First-principles data

compound, symmetry, system, theory, remark, result, experimental value
V₄Rh₄As₃P, "Pm, no. 6", -, DFT-HSE06, doubtful, volume per atom 14.4 A^3/atom, -
Zn2SnO4, P4122, "Al on Zn's site, site 4a at 0 0.22 0", r²SCAN with HSE06 band edges, -, (+1/0) level relative to the valence band maximum 3.23 eV; (+1/0) level's depth below the conduction band minimum 0.03 eV, -
Sc3CoC4 on 4H-SiC(0001), -, -, r²SCAN with HSE06 band edges, this method failed its lab check, n-SBH 1.28 eV; p-SBH 1.86 eV, -
Mg₄Ag₂Ga, "R3̄m, no. 166", -, DFT-r2SCAN, -, bulk modulus B_0 53 GPa, -
C₄HClN₂S₂, "P2₁/c, no. 14", -, r²SCAN+rVV10, -, minimum C–H interatomic distance 1.08 angstrom; minimum C–N interatomic distance 1.16 angstrom; smallest carbon–carbon separation d_min 1.37 angstrom; minimum N–S interatomic distance 1.63 angstrom; minimum C–Cl interatomic distance 1.72 angstrom; minimum C–S interatomic distance 1.74 angstrom, -
Mn2CoNi9, P4/mmm, -, DFT-r2SCAN, -, fractional change in magnetic moment per fractional change in volume 0.53; bulk modulus (K) 188 GPa, -
In₂(CN₂)₃, "R3̄c, no. 167", substitutional Mg on the In site, DD-RSH-CAM, further charges may be stable, (0/-1) level relative to the valence band maximum 1.18 eV; (0/-1) level's depth below the conduction band minimum 3.51 eV, -
Sc₅SiS₅, "C2/m, no. 12", -, DFT-r2SCAN, -, formation energy from the elements -1.94 eV/atom, -
YScAg2Ge2, P3m1, -, DFT-PBEsol, -, formation energy from the elements -0.63 eV/atom, -
film of cubic YMg (110) on cubic lanthanum hafnate (110), -, -, r²SCAN+rVV10 with HSE06 band edges, this method failed a lab check: a barrier's change between two metals on one substrate, n-SBH 1.34 eV; p-SBH 4.57 eV, -
amorphous Hf92La8 oxide, -, -, r²SCAN with HSE06's shift, a learned potential made the glass, calculated Tauc gap 5.322 eV; refractive index at 633 nm 2.107, -
CsCoMo₂O₈, "C2/m, no. 12", -, r²SCAN+U, -, ΔE_hull 28 meV/atom; density 4.04 g cm⁻³, -
P-3m1 La2O3(0001) on P63/mmc SrIn2P2(0001), -, -, r²SCAN+rVV10, -, work of separation W_sep 0.497 J/m^2; minimum atom–atom distance between film and substrate 2.17 angstrom; interface dipole Δ -2.35 eV, -
Rb₂PbGeO₄, "Pmmn, no. 59", -, r²SCAN shifted to the HSE06 gap, -, a-axis refractive index at 589 nm 1.88; refractive index along the b axis at 589 nm 1.93; refractive index n_c at 589 nm 1.87, -
MgCd₄S₅, "R3m, no. 160", "Cd-site vacancy, site 3a at 0 0 0.8", DFT-HSE06, further charges may be stable, (+4/+2) level relative to the valence band maximum 0.08 eV; (+4/+2) level's depth below the conduction band minimum 2.30 eV; (+2/0) level relative to the valence band maximum 0.75 eV; (+2/0) level's depth below the conduction band minimum 1.64 eV; (0/-2) level relative to the valence band maximum 1.16 eV; (0/-2) level's depth below the conduction band minimum 1.23 eV, -
In2SnSTe2, P3m1, -, MACE-MPA-0 (machine-learned potential), -, bulk modulus B_0 39 GPa, -
Cm₂WN₄, "Fddd, no. 70", -, DFT-HSE06, -, calculated energy band gap 1.94 eV, -
Li₂MgGeSe₃S, "P1, no. 1", -, DFT-r2SCAN, doubtful, direction-averaged hole mass m_h (harmonic mean) 0.672 m_0, -
(001)-oriented SrPdPt surface, "Imma, no. 74", Sr termination above 2 Pt, DFT-r2SCAN, -, electron work function 2.32 eV, -
KBiGeTe3, P3m1, -, r²SCAN+rVV10, -, calculated energy band gap 1.22 eV, -
Cu6SnO8, Fm-3m, -, r²SCAN+U, -, bulk modulus B_0 149 GPa, -
In₂Se₃, "Cm, no. 8", -, r²SCAN+rVV10, -, bulk modulus B_0 36 GPa, "In2Se3 (beta' (monoclinic, layered), C2/m): bulk modulus 41.7 GPa (powder, synchrotron XRD in diamond anvil cell)"
TiSnO₄, "I4₁md, no. 109", Ti 2p3/2 photoelectron line, DFT-HSE06, -, binding energy relative to the valence band maximum 455.93 eV, -
MnPd₅Au₂, "I4/mmm, no. 139", -, r²SCAN with spin–orbit coupling, -, anisotropy constant K 0.16 MJ/m³; E_MAE 0.12 meV per magnetic atom, -
Bi₂In₂Te₅, "P3̄m1, no. 164", -, r²SCAN+rVV10, -, V_zz(Bi) 1.18 ×10²¹ V/m²; asymmetry parameter of the electric field gradient at Bi 0.00; Bi NQCC (absolute value) 12.0 MHz; highest Bi NQR frequency 2.00 MHz; V_zz(In) 3.80 ×10²¹ V/m²; asymmetry parameter of the electric field gradient at In 0.00, -
Fm-3m Li2Se(111) on P63/mmc SrCuAs(0001), -, -, r²SCAN+rVV10, -, work of separation W_sep 1.16 J/m^2; minimum atom–atom distance between film and substrate 2.73 angstrom; interface dipole Δ 0.603 eV, -
Hf2Ta5C7, R-3m, -, vdW-DF-cx, -, density of states within about 0.4 eV of the Fermi energy 0.284 states/eV per atom, -
rutile SnO₂, -, defect pair of substitutional In on the Sn site and substitutional In on the Sn site, DFT-HSE06, -, "complex binding energy (In_Sn⁰ + In_Sn⁺¹ → (In_Sn-In_Sn)⁺¹, > 0 is attractive) 0.25 eV; complex binding energy (In_Sn⁰ + In_Sn⁰ → (In_Sn-In_Sn)⁰, > 0 is attractive) 0.32 eV; complex binding energy (In_Sn⁻¹ + In_Sn⁰ → (In_Sn-In_Sn)⁻¹, > 0 is attractive) 0.23 eV; complex binding energy (In_Sn⁻¹ + In_Sn⁻¹ → (In_Sn-In_Sn)⁻², > 0 is attractive) -0.39 eV", -
C₁₈H₁₈S₄, "P2₁/c, no. 14", -, r²SCAN+rVV10, -, hole effective mass along c 2.5 m_0, -
Tb₄Hf₃O₁₂, "P1̄, no. 2", -, DFT-r2SCAN, 4f levels left out, calculated energy band gap 4.94 eV, -
CoBe₂B, "Pnma, no. 62", -, DFT-r2SCAN, -, shear modulus 119 GPa; Young modulus 299 GPa, -
PtSnSe, "Pca2₁, no. 29", electron transport, r²SCAN with spin–orbit coupling, "The undoped crystal's own electrons and holes change the coefficient by 10 μV/K or more up to 10¹⁸ per cm³ at 600 K and up to 10¹⁹ at 900 K, and the second set's often at heavier doping and lower temperature too. Those values hang on the gap, and on giving electrons and holes the same relaxation time. r2SCAN usually makes a gap too narrow. HSE06 gives these bands a gap of 0.67 eV", largest ratio of power factor to scattering time at room temperature with a thermopower of at least 100 μV/K in magnitude 7.9 ×10¹⁰ W/(m K² s); largest ratio of power factor to scattering time at 600 K with a thermopower of at least 100 μV/K in magnitude 28 ×10¹⁰ W/(m K² s), -